Simulation summary

formula & symmetry & system & method & remark & result & lab value \\
\hline
Ti$_{4}$MoGeB$_{2}$ & I4/mcm, tetragonal & - & r²SCAN & - & mean atomic volume 13.4 Å³ per atom & - \\
Sc$_{2}$Ge$_{2}$S$_{5}$ & P-3m1, trigonal & atomically thin sheet, thickness 1 layer & rev-vdW-DF2 & - & cleavage energy 0.29 J m⁻² & - \\
PbY4Ge3O14 & R-3m & - & r²SCAN & - & average electron effective mass 0.50 m_0 & - \\
Pb$_{2}$SO$_{5}$ & C2/m, monoclinic & uniaxial strain ∥ [010]: -3% & PBE & - & average electron effective mass 0.57 m_0 & - \\
bismuth uranium oxide Bi$_{2}$UO$_{6}$ & P-3m1, trigonal & - & r2SCAN+rVV10 & - & mass density 10.09 g cm⁻³; E$_{coh}$ per atom 5.40 eV/atom & - \\
ZnGaBO4 & I-4 & - & HSE06 & - & calculated energy band gap 5.04 eV & - \\
Ga$_{4}$PN$_{3}$ & P-43m, cubic & - & r2SCAN+D4 & - & mean atomic volume 13.3 Å³ per atom & - \\
strontium magnesium oxide SrMg$_{3}$O$_{4}$ & Pm-3m, cubic & - & PBEsol & doubtful: the cell and its end members may not have kept one structure & ΔH$_{mix}$ relative to SrO (Fm-3m) and MgO (Fm-3m) 349.0 meV/atom & - \\
aluminum phosphide AlP$_{2}$ & P6/mmm, hexagonal & - & SevenNet-0 (machine-learned potential) & doubtful: it relaxed to a cell whose proportions differ from the given one's by over 8% & mean atomic volume 17.1 Å³ per atom & - \\
zinc carbide ZnC$_{2}$ & P-3m1, trigonal & - & LDA & - & mean atomic volume 11.1 Å³ per atom & - \\
CuZnInSb2 & Pmmm & - & r²SCAN & doubtful & electronic DOS g(E$_{F}$) 0.448 states/eV per atom & - \\
rubidium tantalum oxide RbTaO$_{3}$ & R-3, rhombohedral & - & r2SCAN+rVV10 & - & mass density 6.50 g cm⁻³; decomposition energy (negative if stable) 11 meV/atom; E$_{coh}$ per atom 6.40 eV/atom & - \\
copper magnesium oxide Cu$_{2}$MgO$_{4}$ & R-3m, rhombohedral & - & r2SCAN+rVV10 & - & net spin moment 0.00 μB per atom & - \\
ZrHf3N4 & Pm-3m & - & PET-OMAD-S (machine-learned potential) & - & frequency of the lowest Γ-point optical mode (negative values denote imaginary frequencies) 142.4 cm^-1 & - \\
uranium ruthenium carbide U$_{2}$RuC$_{2}$ & I4/mmm, tetragonal & - & r²SCAN & - & energy released on reaction with ice 2.96 eV per molecule & - \\
strontium nickel phosphide SrNi$_{2}$P$_{4}$ & Fddd, orthorhombic & - & PBE & - & net spin moment 0.00 μB per atom & - \\
potassium palladium bromide K$_{2}$PdBr$_{4}$ & P4/mmm, tetragonal & - & PET-OMAD-S (machine-learned potential) & - & mean atomic volume 33.1 Å³ per atom & volume = 33.79 Å³/atom (diffraction) \\
intermetallic LiTiCu$_{2}$ & P4/nmm, tetragonal & - & r²SCAN & - & mass density 5.53 g cm⁻³; decomposition energy (negative if stable) 55 meV/atom; E$_{coh}$ per atom 3.55 eV/atom; density of states at the Fermi level 0.42 per eV per atom & - \\
Al4As3P & P-43m & - & GFN1-xTB (tight binding) & - & Hill shear modulus 30.47 GPa; Hill Young's modulus E$_{H}$ 79.60 GPa; maximum zone-centre phonon frequency ω$_{max}$ of the modelled cell 386.3 cm^-1; ΔH$_{mix}$ relative to AlAs (F-43m) and AlP (F-43m) -20.07 meV/atom; polycrystalline Poisson's ratio ν (Hill average) 0.306; Vickers hardness H$_{V}$ from an empirical formula 4.600 GPa & - \\
beta-GaSe & P6$_{3}$/mmc, hexagonal & atomically thin sheet, 3 ML & PET-OMat-S+D3(BJ) (machine-learned potential) & - & cleavage energy 0.31 J m⁻² & - \\
KBe2(BO3)F2 & R32 & - & PBEsol, fully quasi-harmonic & - & direction-averaged CLTE (PBEsol, full QHA, T = 300 K) 24.5 ppm/°C & - \\
intermetallic Mg$_{5}$Ga$_{3}$ & P6$_{3}$/mcm, hexagonal & - & r²SCAN & - & photon-energy span of the hyperbolic band 0.00 eV; CIE 1976 a,b chroma 1; L* value 91; a* -1; b* component in CIE L*a*b* color space 0.00; lowest principal plasma energy 5.11 eV & - \\
quartz (SiO$_{2}$) & P3$_{1}$21, trigonal & - & PBEsol+D3 & - & mean atomic volume 11.6 Å³ per atom & volume = 12.58 Å³/atom (diffraction) \\
intermetallic V$_{2}$Ni$_{4}$Pt$_{3}$Sn & C2/m, monoclinic & - & PBE & - & mean atomic volume 13.7 Å³ per atom & - \\
ZnSe & P63/mmc & - & PET-OMat-S (machine-learned potential) & - & mean atomic volume 19.6 Å³ per atom & ZnSe (F-43m): volume = 22.55 Å³/atom (diffraction) \\
K$_{6}$BeMoO$_{3}$F$_{8}$ & P3m1, trigonal & - & r²SCAN & - & mass density 2.80 g cm⁻³; E$_{coh}$ per atom 4.49 eV/atom & - \\
ordered Hf$_{0.25}$Ti$_{0.75}$N & P4/mmm, tetragonal & - & SevenNet-0 (machine-learned potential) & - & ΔE$_{f}$ -1.79 eV/atom & - \\
yttrium tantalum sulfide YTaS$_{4}$ & P2/c, monoclinic & - & PBEsol & - & incompressibility 81 GPa & - \\
CaSb$_{2}$Te$_{4}$ & R-3m, rhombohedral & - & rev-vdW-DF2 & - & calculated energy band gap 0.38 eV & - \\
cadmium aluminum sulfide Cd$_{2}$Al$_{2}$S$_{5}$ & P-4, tetragonal & - & r2SCAN+rVV10 & - & mass density 3.51 g cm⁻³; decomposition energy (negative if stable) 48 meV/atom; E$_{coh}$ per atom 3.86 eV/atom & - \\
magnesium vanadium sulfide MgV$_{4}$S$_{5}$ & P-1, triclinic & - & r2SCAN+rVV10 & - & mass density 3.96 g cm⁻³; decomposition energy (negative if stable) 109 meV/atom; E$_{coh}$ per atom 4.99 eV/atom & - \\
KYS2 & R-3m & - & PBEsol & - & incompressibility 47 GPa & - \\